Calculations on cubic Na₂S with DFT (PBE) yield a V/N of 23.5 Å³ per atom. Measurements on it find a volume of 23.39 Å³/atom (diffraction).
Calculations on Cs2HgMnCl6 in Fm-3m with r2SCAN+U yield a V/N of 28.5 Å³ per atom.
Calculations on AuCu3-type YbSn₃ with r2SCAN meta-GGA yield a V/N of 25.7 Å³ per atom. Experimentally, it has a volume of 28.72 Å³/atom (diffraction).
Calculations on BaHgO₂ in P-31m, #162 with r2SCANh yield a V/N of 21.4 Å³ per atom. Measurements on BaHgO2 (P6322) find a volume of 20.59 Å³/atom (diffraction).
Calculations on Be(OH)₂ in P-3m1, #164 with r2SCAN+rVV10 yield a V/N of 6.0 Å³ per atom. When Be(OH)2 (P212121) is measured, the volume is 7.38 Å³/atom (diffraction).
Calculations on Cs₄CuO₄ in C2/m, #12 with r2SCAN+rVV10 yield a V/N of 22.7 Å³ per atom.
Calculations on NiSi₂ in Fm-3m, #225 (under 5 GPa) with GFN1-xTB (tight binding) yield a V/N of 14.3 Å³ per atom. As measured, NiSi2 (Fm-3m) at ambient pressure has a volume of 13.17 Å³/atom (diffraction).
With r2SCAN meta-GGA, we obtain for chalcopyrite-type LiPN₂ (ε_[100] = -1%, uniaxial) a V/N of 9.2 Å³ per atom. Measurements on unstrained LiPN2 (I-42d) find a volume of 9.31 Å³/atom (diffraction).
Calculations on Pd2In3 in P-3m1 with MS2 yield a V/N of 19.6 Å³ per atom.
With DFT (PBEsol), we obtain for LiPt in P-6m2, #187 a V/N of 13.4 Å³ per atom. Experimentally, LiPt (P-6m2) has a volume of 13.62 Å³/atom (diffraction).
With DFT (PBEsol), we obtain for Ni3Pb2O2 in R-3m a V/N of 15.7 Å³ per atom.
With r2SCAN meta-GGA, we obtain for VMoFe in I4mm, #107 a V/N of 13.7 Å³ per atom.
Calculations on RbScZnPo₃ in Cmcm, #63 with r2SCAN+rVV10 yield a V/N of 33.8 Å³ per atom.
Calculations on TlCrSe₂ in R-3m, #166 with r2SCAN meta-GGA yield a V/N of 23.6 Å³ per atom.
Calculations on fcc Ag with DFT (PBE) yield a V/N of 17.9 Å³ per atom. When Ag (Fm-3m) is measured, the volume is 17.05 Å³/atom (293 K, diffraction).
With r2SCAN meta-GGA, we obtain for Sc3CdN in Pm-3m a V/N of 17.7 Å³ per atom.
With r2SCAN meta-GGA, we obtain for MgNiGa₂ in Cmcm, #63 a V/N of 15.2 Å³ per atom.
Calculations on AgIn in C2/m, #12 with r2SCAN meta-GGA yield a V/N of 21.0 Å³ per atom.
Calculations on ordered Rb₀.₅Na₀.₅HS in I4/m, #87 with HSE06 hybrid DFT yield a V/N of 21.8 Å³ per atom.
Calculations on NbTiMo₂ in Cmmm, #65 with DFT (PBE) yield a V/N of 16.4 Å³ per atom.
With EAM (force field), we obtain for TaMo2 in Fmmm a V/N of 16.3 Å³ per atom.
Calculations on K₂PtH₄ in P4₂/mnm, #136 with r2SCAN meta-GGA yield a V/N of 18.1 Å³ per atom.
Calculations on bcc Li with PET-OMAD-S (machine-learned potential) yield a V/N of 20.2 Å³ per atom. In experiments on Li (Im-3m), the volume is 21.63 Å³/atom (293 K, diffraction).
With r2SCAN meta-GGA, we obtain for NbVO5 in Pmn21 (-1% uniaxial strain along [010]) a V/N of 13.0 Å³ per atom.
With DFT (PBE), we obtain for HfSiSe in P4/nmm, #129 a V/N of 18.5 Å³ per atom. As measured, it has a volume of 18.27 Å³/atom (diffraction).
Calculations on Ti₂RuAl in Fm-3m, #225 with DFT (PBEsol) yield a V/N of 14.9 Å³ per atom.
With r2SCAN meta-GGA, we obtain for ScZrPt2 in Amm2 a V/N of 18.8 Å³ per atom.
Calculations on ilmenite-type MgTiO₃ with DFT (PBEsol) yield a V/N of 10.2 Å³ per atom. When it is measured, the volume is 10.25 Å³/atom (diffraction).
Calculations on 2H-SiC ((10-10) biaxial strain, ε = +1%) with r2SCAN+rVV10 yield a V/N of 10.5 Å³ per atom. In experiments on unstrained SiC (P63mc), the volume is 10.34 Å³/atom (diffraction).
Calculations on Cs₂NaIrF₆ in Fm-3m, #225 with r2SCAN+rVV10 yield a V/N of 16.3 Å³ per atom.
With r2SCAN+U, we obtain for Cs₂NaAlCl₆ in Fm-3m, #225 a V/N of 27.2 Å³ per atom.
With r2SCAN meta-GGA, we obtain for MnOsIrGa in F-43m, #216 a V/N of 13.6 Å³ per atom.